We ran r²SCAN+rVV10 on Fm-3m Pd(111) on a R-3c InF3(0001) substrate and found that its shortest interatomic distance across the interface is 2.16 Å and its dipole-induced potential shift at the interface is -1.20 eV.
We ran r²SCAN with spin–orbit coupling on As2SSe2 (C2/m) (remark: The undoped crystal's own electrons and holes change the coefficient by 10 μV/K or more up to 10¹⁸ per cm³ at 600 K and up to 10¹⁹ at 900 K, and the second set's often at heavier doping and lower temperature too. Those values, of which some even have their sign reversed, hang on the gap, and on giving electrons and holes the same relaxation time. r2SCAN usually makes a gap too narrow. HSE06 gives these bands a gap of 1.08 eV) and found that its undoped Seebeck coefficient α at 600 K (scattering rate ∝ DOS) is -596 uV/K and its undoped Seebeck coefficient α at 900 K (scattering rate ∝ DOS) is -416 uV/K.
When CrTiF6 (C2/m) is calculated with r²SCAN+U, the valence-band effective DOS at 300 K is 1.6e+21 cm^-3 and the VB1–VB2 splitting in the spin channel of the VBM is 2.11 eV.
When the (102) surface of MgAl2SiN4 (I-42m) (ending in 2 N over MgAl2Si) is calculated with DFT (r2SCAN), the offset of occupied surface levels above the VB edge is 0.84 eV, the lowest empty surface level below the bottom of the conduction band is 0.23 eV and the tensile surface stress τ averaged over in-plane directions is -0.8 N/m.
We ran DFT (r2SCAN) on Y2InGa2 intermetallic (P4/mbm) and found that its unscreened Drude plasma frequency ħω_p is 3.41 eV, its first (lowest) plasmon energy is 13.48 eV, its absorptance averaged over the solar spectrum in the opaque limit is 45 %, its visible light transmittance of a 10 nm film is 23 %, its energy width ΔE of the hyperbolic window is 0.00 eV and its mean imaginary part of the interband dielectric function from 800 to 2500 nm is 29.
When Sc4CoIn intermetallic (Immm) is calculated with DFT (r2SCAN), the mean Bader charge on scandium atoms is 1.23 e, the mean Bader charge on cobalt atoms is -2.41 e and the mean Bader charge on indium atoms is -2.51 e.
We ran DFT (r2SCAN) on Ca3Cl2O4Si (P21/c) and found that its strongest IR peak position is 968 cm-1, its IR intensity of the most intense mode is 753 km/mol, its IR intensity summed over all modes is 5138 km/mol and its highest infrared-active longitudinal optical mode frequency is 1012 cm-1.
We ran r²SCAN+U on Mg3MnO4 (Pmmm) (remark: without LO-TO splitting) and found that its highest phonon wavenumber at q = 0 (without LO–TO splitting) is 589 cm-1.
When Zn2Al2S5 (P21) is calculated with DFT (r2SCAN), the Kurtz–Perry effective second-harmonic generation coefficient dKP is 4.24 pm/V, the maximum second-order NLO coefficient d for co-polarized fundamental and SH waves is 7.71 pm/V and the nonlinear optical Miller delta δM is 0.075 pm/V.
When Hf2IrGa2 intermetallic (P4/mnc) is calculated with DFT (r2SCAN), the average Bader volume per Hf atom is 14.3 Å³, the average Bader volume per Ir atom is 23.9 Å³ and the average Bader volume per Ga atom is 16.5 Å³.
When Mg8Au2Al intermetallic (Imm2) is calculated with DFT (r2SCAN), the shear modulus is 25.3 GPa, the Young's modulus is 66.4 GPa, the Poisson ratio (ν) is 0.31, the D_calc is 4.70 g/cm3, the incompressibility K is 59.0 GPa and the Ranganathan–Ostoja-Starzewski anisotropy index is 6.2.
When Bi2CrS4 (C2/m) is calculated with DFT (r2SCAN), the net magnetization is 0.57 μB per atom.
We ran r²SCAN+rVV10 on AgBrCl2Tl2 (Cmcm) and found that its energy above the hull (EAH) is 98 meV/atom, its atomisation energy per atom is 2.86 eV per atom, its D_calc is 5.88 g/cm3 and its formation enthalpy with spin-orbit coupling is -0.806 eV per atom.
We ran HSE03 on Ba2Au2Zn intermetallic (C2/m) and found that its D(E) averaged from about 0.2 eV below to about 0.2 eV above EF is 0.613 states/eV per atom.
When Sr2LaInN (strontium lanthanum indium nitride) (P4/mmm) is calculated with r²SCAN+rVV10, the density of states at the Fermi level is 0.34 per eV per atom.
When Ru2MnGe (Fm-3m) is calculated with OFR2, the lattice parameter along the a axis is 5.937 Å. When it is measured, a = 5.985 Å (powder).